First-principles data

[r2SCAN meta-GGA] Ca₂PdAl₁₂ in P4/nbm: computed VBM–CBM gap = 0.00 eV
[r2SCAN meta-GGA] TiNiPdAl in F4̄3m (remark: metallic, and in good metals electrons carry most of the heat): bulk-to-shear modulus ratio = 3.92, longitudinal elastic wave velocity (v_l) = 5.69 km s⁻¹, v_t = 2.48 km s⁻¹, average elastic wave velocity v_m = 2.81 km s⁻¹, Debye characteristic temperature = 348 K, κ_min = 1.0 W/m·K
[HSE06 + spin-orbit coupling] AgAs₂ in P2₁/c, electron transport: thermopower S with 1e+18 carriers/cm³ at 600 K = -594 μV K⁻¹, thermopower S with 1e+19 carriers/cm³ at 600 K = -399 μV K⁻¹, thermopower S with 1e+20 carriers/cm³ at 600 K = -222 μV K⁻¹, thermopower S with 1e+21 carriers/cm³ at 600 K = -82 μV K⁻¹
[r2SCAN meta-GGA] Pd₈Au₂As in P4/mmm: interband contribution to ε_2 at 0.5 eV = 97, interband contribution to ε_2 at 0.75 eV = 66, interband contribution to ε_2 at 1 eV = 41, interband contribution to ε_2 at 1.25 eV = 31, interband contribution to ε_2 at 1.5 eV = 24, interband contribution to ε_2 at 2 eV = 19
[DFT (PBEsol)] LaOBr in P4/nmm, at 1 GPa: minimum optical phonon frequency ω_min at the Γ point (imaginary modes negative) = 96.40 cm^-1
[r2SCAN with HSE06 band edges] Ba₃In₂O₆ in I4/mmm, N on the O site, Wyckoff site 8g, x = 0, y = 0.5, z = 0.08: spectral width of the emission at T = 300 K (h⁺ capture, initial q = -1) = 0.53 eV
[r2SCAN with HSE06 band edges] Ag2MgGeS4 in I-4, Sb on Ge's site, in the growth that favours it most: defect formation energy at the valence band maximum (q = +1) = -0.24 eV, defect formation energy at the valence band maximum (q = 0) = 1.11 eV, defect formation energy at the valence band maximum (q = -1) = 2.90 eV
[rev-vdW-DF2] VSnSSe₃ in Pm, 2D sheet, 1L: computed VBM–CBM gap = 0.00 eV
[HSE06 + spin-orbit coupling] Al0.75Ga0.25Sb/AlAs0.25Sb0.75 on GaSb(001): conduction band offset E_c(AlAs₀.₂₅Sb₀.₇₅) − E_c(Al₀.₇₅Ga₀.₂₅Sb) = -0.194 eV, valence band offset E_v(Al₀.₇₅Ga₀.₂₅Sb) − E_v(AlAs₀.₂₅Sb₀.₇₅) = 0.224 eV, computed band gap E_g of Al₀.₇₅Ga₀.₂₅Sb = 1.350 eV, computed band gap E_g of AlAs₀.₂₅Sb₀.₇₅ = 1.380 eV
[r2SCAN+rVV10 with HSE06 band edges] LiNb6Cl19 in Pmma, S on Cl's site, site 4j at 0.15 0.5 0.93: (+/0) CTL above the VBM = 0.19 eV, donor ionization energy (+/0) = 1.49 eV, acceptor ionization energy (0/−) = 1.07 eV, (0/−) CTL below the CBM = 0.61 eV
[DFT (PBEsol)] Hf3Zn2In in P4/mmm, +1% uniaxial strain along [001], other dimensions held: minimum optical phonon frequency ω_min at the Γ point (imaginary modes negative) = 61.73 cm^-1
[SevenNet-l3i5 (machine-learned potential)] Zr₆C₂O in Pnnm: minimum optical phonon frequency ω_min at the Γ point (imaginary modes negative) = 68.09 cm^-1
[r2SCAN meta-GGA] Y₃InC(110) slab in Pm3̄m, terminated by half a plane of Y over YInC: isotropic part of the surface stress tensor (positive for tension) = 0.8 N/m
[HSE06 hybrid DFT] RuRh₂In in Fm3̄m (remark: without LO-TO splitting): maximum zone-center phonon frequency (no LO-TO splitting) = 195 cm^-1
[r2SCAN+rVV10] 4H-stannic sulfide in P6₃mc: P_s = 0.0 μC cm⁻², ferroelectric switching barrier (upper bound) = 5.7 meV atom⁻¹, upper limit on the depth of the polar energy well = 5.7 meV atom⁻¹, energy difference ΔE (non-polar reference minus polar structure) = 5.7 meV atom⁻¹
[r2SCAN meta-GGA] Ta₂AuAl(100) slab in I4/mmm, thickness t = 3.9 Å: mean density of states in a window of roughly ±0.2 eV centred on E_F = 0.953 states/eV per atom
[r2SCAN meta-GGA] ZrTi₃Sb₂P₂ in P3m1: formation enthalpy = -1.08 eV atom⁻¹
[r2SCAN + spin-orbit coupling] sodium indate (NaInO₂) in R3̄m, p-type carriers: maximum power factor per unit relaxation time (PF/τ) at 300 K = 61 ×10¹⁰ W/(m K² s), maximum power factor per unit relaxation time (PF/τ) at 600 K = 81 ×10¹⁰ W/(m K² s), maximum power factor per unit relaxation time (PF/τ) at 900 K = 84 ×10¹⁰ W/(m K² s)
[r2SCAN meta-GGA] UMn₄Al₈ in I4/mmm: highest magnetic moment on any atom = 2.86 μB, magnetisation μ_0M = 0.46 T, spin polarization ratio at the Fermi energy (absolute value) = 36 %, energetic preference for ferromagnetism over the lowest-lying alternative ordering = -58 meV per magnetic atom
[r2SCAN shifted to the HSE06 gap] Ra₂Ca(BO₃)₂ in C2/m: index of refraction at 589 nm almost perpendicular to the ab-plane = 1.76, index of refraction along b at a wavelength of 589 nm = 1.82, principal refractive index at 589 nm (10° from a) = 1.83
[PBEsol+DMFT] η-trimanganese dinitride, Pt on the Mn site (5-fold site), site fraction 1/24: largest paramagnetic-state d-shell local moment at long times = 4.456 μB, max. instantaneous d moment = 4.522 μB
[HSE06 hybrid DFT] BaSr₃Ti₄O₁₂ in P4/mmm: computed VBM–CBM gap = 3.29 eV [lab value: Ba0.25Sr0.75TiO3 (alloy, Pm-3m): band gap = 3.4 eV (film, UV-vis spectrophotometry)]
[r2SCAN shifted to the HSE06 gap] LaBiO₄ in I4₁/a: long-wavelength refractive index = 2.17, electronic dielectric constant = 4.71, refractive index at 589 nm = 2.30, long-wavelength Δn = 0.051, Δn at 589 nm = 0.046, absorption threshold for vertical transitions at α = 1 μm⁻¹ = 2.78 eV
[r2SCAN + spin-orbit coupling] ditantalum pentoxide (Ta₂O₅) in Pmmn, electron transport: thermopower S with 1e+18 carriers/cm³ at 900 K = -691 μV K⁻¹, thermopower S with 1e+19 carriers/cm³ at 900 K = -493 μV K⁻¹, thermopower S with 1e+20 carriers/cm³ at 900 K = -299 μV K⁻¹, thermopower S with 1e+21 carriers/cm³ at 900 K = -130 μV K⁻¹